Calculated properties

* TlPdInCl$_6$ (space group No. 149): HSE computed E$_g$ 2.4 eV
* monoclinic BaHfSiO5 (space group C2/c): r²SCAN computed E$_g$ 4.9 eV
* Ni$_5$CoS$_8$ (space group No. 216): r²SCAN computed E$_g$ 0.0 eV
* SbPbF$_7$ (space group No. 2), under an applied pressure of 2 GPa: rVV10 computed E$_g$ 3.4 eV
* MnSc$_7$Br$_{12}$ (space group No. 148): HSE computed E$_g$ 0.3 eV
* CrWO$_3$ (space group No. 14): HSE computed E$_g$ 1.3 eV
* Zr$_2$TaC$_2$N(11$\bar{2}$0) surface (space group No. 156), t$_{film}$ = 4.8 Å: r2SCAN+SOC computed E$_g$ 0.0 eV
* monoclinic ZrO2 (space group P21/c): r2SCANh computed E$_g$ 5.0 eV; vs lab value: band gap = 5.5 eV
* Cs$_2$MnCl$_6$ (space group No. 225): GGA-PBEsol computed E$_g$ 1.5 eV
* MgYSc2O (space group P4/mmm): HSE computed E$_g$ 0.0 eV
* ordered In$_{0.2}$Al$_{0.8}$N (space group No. 36): HSE computed E$_g$ 4.1 eV; vs lab value: In0.2Al0.8N (alloy, P63mc): band gap = 4.24 eV (film, along c, 300 K, spectroscopic ellipsometry)
* PdSe6I2 (space group P-1): r2SCAN+rVV10 computed E$_g$ 0.7 eV